According to r2SCAN+rVV10, Bi1 Ca2 in I4/mmm, No. 139 has an average vibrational frequency of the calcium atoms of 147 cm⁻¹ and an average vibrational frequency of the bismuth atoms of 68 cm⁻¹.
At the r²SCAN level, 4H-AlN in P63mc shows an average vibrational frequency of the aluminum atoms of 438 cm⁻¹ and an average vibrational frequency of the nitrogen atoms of 626 cm⁻¹.
At the r2SCAN+rVV10 level, C2 F6 O6 S2 Zn1 in R-3, No. 148 shows an average vibrational frequency of the zinc atoms of 169 cm⁻¹, an average vibrational frequency of the carbon atoms of 968 cm⁻¹, an average vibrational frequency of the sulfur atoms of 679 cm⁻¹, an average vibrational frequency of the oxygen atoms of 515 cm⁻¹ and an average vibrational frequency of the fluorine atoms of 378 cm⁻¹.
According to r²SCAN, B1 F5 Pd1 in P4/n, No. 85 has an average vibrational frequency of the palladium atoms of 158 cm⁻¹, an average vibrational frequency of the boron atoms of 889 cm⁻¹ and an average vibrational frequency of the fluorine atoms of 340 cm⁻¹.
According to r²SCAN, RbNa2BO3 in Pmmn has an average vibrational frequency of the rubidium atoms of 87 cm⁻¹, an average vibrational frequency of the sodium atoms of 216 cm⁻¹, an average vibrational frequency of the boron atoms of 885 cm⁻¹ and an average vibrational frequency of the oxygen atoms of 429 cm⁻¹.
According to r2SCAN+rVV10, I4 Pb1 Sr4 in C2/m, No. 12 has an average vibrational frequency of the strontium atoms of 99 cm⁻¹, an average vibrational frequency of the lead atoms of 76 cm⁻¹ and an average vibrational frequency of the iodine atoms of 62 cm⁻¹.
At the r2SCAN+rVV10 level, MnFeSe2 in P-4m2 shows an average vibrational frequency of the manganese atoms of 186 cm⁻¹, an average vibrational frequency of the iron atoms of 176 cm⁻¹ and an average vibrational frequency of the selenium atoms of 146 cm⁻¹.
At the r²SCAN level, Ca4Sn3GeN8 in R-3m shows an average vibrational frequency of the calcium atoms of 238 cm⁻¹, an average vibrational frequency of the tin atoms of 181 cm⁻¹, an average vibrational frequency of the germanium atoms of 168 cm⁻¹ and an average vibrational frequency of the nitrogen atoms of 457 cm⁻¹.
At the r2SCAN+U level, O7 Si2 V2 in Fd-3m, No. 227 shows an average vibrational frequency of the vanadium atoms of 242 cm⁻¹, an average vibrational frequency of the silicon atoms of 532 cm⁻¹ and an average vibrational frequency of the oxygen atoms of 554 cm⁻¹.
According to r2SCAN+U, Ba4NiO6 in R-3c has an average vibrational frequency of the barium atoms of 106 cm⁻¹, an average vibrational frequency of the nickel atoms of 301 cm⁻¹ and an average vibrational frequency of the oxygen atoms of 339 cm⁻¹.
At the r²SCAN level, Cs1 N9 Sr1 in C2/c, No. 15 shows an average vibrational frequency of the cesium atoms of 56 cm⁻¹, an average vibrational frequency of the strontium atoms of 122 cm⁻¹ and an average vibrational frequency of the nitrogen atoms of 629 cm⁻¹.
At the r²SCAN level, FeTa3S6 in P6322 shows an average vibrational frequency of the iron atoms of 154 cm⁻¹, an average vibrational frequency of the tantalum atoms of 147 cm⁻¹ and an average vibrational frequency of the sulfur atoms of 311 cm⁻¹.
According to r²SCAN, Al1 Nb6 Te1 in Pm-3, No. 200 has an average vibrational frequency of the niobium atoms of 156 cm⁻¹, an average vibrational frequency of the aluminum atoms of 273 cm⁻¹ and an average vibrational frequency of the tellurium atoms of 147 cm⁻¹.
According to r²SCAN, As1 Fe1 N1 Th1 in P4/nmm, No. 129 has an average vibrational frequency of the thorium atoms of 122 cm⁻¹, an average vibrational frequency of the iron atoms of 181 cm⁻¹, an average vibrational frequency of the arsenic atoms of 159 cm⁻¹ and an average vibrational frequency of the nitrogen atoms of 471 cm⁻¹.
According to r²SCAN, Ba1 O8 P2 Pt1 in C2/m, No. 12 has an average vibrational frequency of the barium atoms of 89 cm⁻¹, an average vibrational frequency of the platinum atoms of 203 cm⁻¹, an average vibrational frequency of the phosphorus atoms of 633 cm⁻¹ and an average vibrational frequency of the oxygen atoms of 521 cm⁻¹.
According to r2SCAN+U, Fe1 O11 P3 in C2/c, No. 15 has an average vibrational frequency of the iron atoms of 251 cm⁻¹, an average vibrational frequency of the phosphorus atoms of 630 cm⁻¹ and an average vibrational frequency of the oxygen atoms of 520 cm⁻¹.
At the r²SCAN level, Ge1 Mn1 Nb1 in P-62m, No. 189 shows an average vibrational frequency of the niobium atoms of 169 cm⁻¹, an average vibrational frequency of the manganese atoms of 207 cm⁻¹ and an average vibrational frequency of the germanium atoms of 206 cm⁻¹.
According to r²SCAN, Al18 Mg3 Ti2 in Fd-3m, No. 227 has an average vibrational frequency of the magnesium atoms of 169 cm⁻¹, an average vibrational frequency of the titanium atoms of 299 cm⁻¹ and an average vibrational frequency of the aluminum atoms of 237 cm⁻¹.
According to r2SCAN+rVV10, Cr4 Se8 Sr1 in R-3m, No. 166 has an average vibrational frequency of the strontium atoms of 99 cm⁻¹, an average vibrational frequency of the chromium atoms of 196 cm⁻¹ and an average vibrational frequency of the selenium atoms of 143 cm⁻¹.
At the r2SCAN+rVV10 level, ordered W0.75Mo0.25Te0.5Se1.5 in P-6m2, No. 187 shows an average vibrational frequency of the tungsten atoms of 159 cm⁻¹, an average vibrational frequency of the molybdenum atoms of 226 cm⁻¹, an average vibrational frequency of the tellurium atoms of 153 cm⁻¹ and an average vibrational frequency of the selenium atoms of 193 cm⁻¹.
According to r²SCAN, F1 H3 K1 O4 P1 in P2_1/c, No. 14 has an average vibrational frequency of the potassium atoms of 115 cm⁻¹, an average vibrational frequency of the hydrogen atoms of 1541 cm⁻¹, an average vibrational frequency of the phosphorus atoms of 627 cm⁻¹, an average vibrational frequency of the oxygen atoms of 496 cm⁻¹ and an average vibrational frequency of the fluorine atoms of 225 cm⁻¹.
According to r²SCAN, Li1 Nb1 O6 U1 in P2_1/c, No. 14 has an average vibrational frequency of the lithium atoms of 316 cm⁻¹, an average vibrational frequency of the uranium atoms of 153 cm⁻¹, an average vibrational frequency of the niobium atoms of 254 cm⁻¹ and an average vibrational frequency of the oxygen atoms of 412 cm⁻¹.
According to r²SCAN, cubic CoSe2 in Pa-3 has a mean vibrational frequency of 177 cm⁻¹, a first-moment Debye temperature of 340 K, a maximum phonon gap of 11 cm⁻¹, a zero-point energy (ZPE) of 33.0 meV/atom and an isochoric specific heat capacity (298 K) of 0.323 J/g·K. In experiments on it, the Debye temperature is 345 K (calorimetric, low-temperature specific heat).
According to r²SCAN, Al3 Ti1 in I4/mmm, No. 139 has an average vibrational frequency of the titanium atoms of 250 cm⁻¹ and an average vibrational frequency of the aluminum atoms of 273 cm⁻¹.